First-principles data

According to r2SCAN, YBi₂O₄I (space group P4/mmm, #123) has a rms displacement at 298 K (Y, c) of 0.089 Å, a rms displacement at 298 K (Y, perpendicular to c) of 0.071 Å, a rms displacement at 298 K (Bi, c) of 0.078 Å, a rms displacement at 298 K (Bi, perpendicular to c) of 0.075 Å, a rms displacement at 298 K (O, c) of 0.096 Å and a rms displacement at 298 K (O, perpendicular to c) of 0.081 Å. At the r²SCAN+rVV10 level, Ca8As5Se (space group I-4) shows an interband ε2 (0.5 eV) of 19, an interband ε2 (0.75 eV) of 5.3, an interband ε2 (1 eV) of 3.8, an interband ε2 (1.25 eV) of 1.6, an interband ε2 (1.5 eV) of 0.53 and an interband ε2 (2 eV) of 0.10. At the r2SCAN level, SrNi₂Ge₂ (space group I4/mmm, #139) shows a volume of 17.8 Å³ per atom. According to r2SCAN, Ba₂TcO₄ (space group I4/mmm, #139) has a lattice constant a of 3.949 Å, a lattice constant c of 13.63 Å, a density of 6.821 g/cm³ and a mean distance to the nearest neighbour of 2.219 Å. As measured, it has a = 4.011, c = 13.4 Å (X-ray powder diffraction). According to r2SCAN, Ti₂Au₆Al (space group P4₂/mnm, #136) has a reflectance (450 nm) of 46 %, a reflectance (550 nm) of 43 %, a reflectance (633 nm) of 45 % and a reflectance (650 nm) of 46 %. At the r2SCAN level, CeCuSe₂ (space group P2₁/c, #14) shows a magnetisation of 0.13 T. At the B1WC level, TiRhAs (space group F-43m) (-1% uniaxial strain along [111]) shows a calculated band gap of 1.71 eV. At the r2SCAN level, LaYCo₂Si₂ (space group P4mm, #99) shows a log moment slope with log volume of 1.06 and a hydrostatic bulk modulus of 66.1 GPa. At the r2SCAN level, Mn₂Pd₈As (space group P4/mmm, #123) shows a mean Bader charge (Mn) of 0.97 e, a mean Bader charge (Pd) of -0.27 e and a mean Bader charge (As) of 0.22 e. At the r2SCAN level, Sr2Ni3ZnAs4 (space group P-4m2) shows a resistivity times mean free path along worst axis of 43.7 ×10⁻¹⁶ Ω m². According to r2SCAN, TiTa₂VC₄ (space group P2/m, #10) has a states at the Fermi level per eV per atom of its element (Ti 3d) of 0.37, a states at the Fermi level per eV per atom of its element (Ta 5d) of 0.27, a states at the Fermi level per eV per atom of its element (V 3d) of 0.95 and a states at the Fermi level per eV per atom of its element (C 2p) of 0.13. According to HSE06, O as an interstitial at the interface of Er3Si5(11-21) on Si(001) (1.69×10¹⁴ per cm²) (remark: an idealized interface; the same calculation in r2SCAN failed its lab check) has an energy relative to the main interface site (as an interstitial, in the interior of Si) of 1.81 eV, an energy relative to the main interface site (as an interstitial, in the interface) of 0.00 eV and an energy relative to the main interface site (as an interstitial, in the interior of Er3Si5) of 0.97 eV. At the r²SCAN+U level, Ni₃Cr₂Sb(PO₄)₆ (space group R3, #146) shows an electrons per atom (filled shells, Sb 5p) of 1.1, a band centre from the Fermi level (filled shells, Sb 5p) of -7.54 eV, an electrons per atom (filled shells, P 3p) of 1.1, a band centre from the Fermi level (filled shells, P 3p) of -5.65 eV, an electrons per atom (filled shells, O 2p) of 5.1 and a band centre from the Fermi level (filled shells, O 2p) of -3.56 eV. According to r²SCAN+rVV10, LiUBr₄ (space group C2/m, #12) has an energy above hull of 86 meV/atom, a cohesive energy of 3.93 eV/atom, a density of 5.04 g/cm³ and a formation energy with spin-orbit coupling of -1.645 eV/atom. According to r²SCAN+rVV10, Na₂CrU₂Se₆ (space group C2/m, #12) has a sizes of spin moments (with spin-orbit coupling, Cr) of 3.36 μB, a sizes of spin moments (with spin-orbit coupling, U) of 2.02 μB and a net spin moment (with spin-orbit coupling) of 7.77 μB per formula unit. According to r2SCAN, the (110) facet of L12 trinickel silicide (top layer 2 Ni, then NiSi) has a work function of 4.36 eV.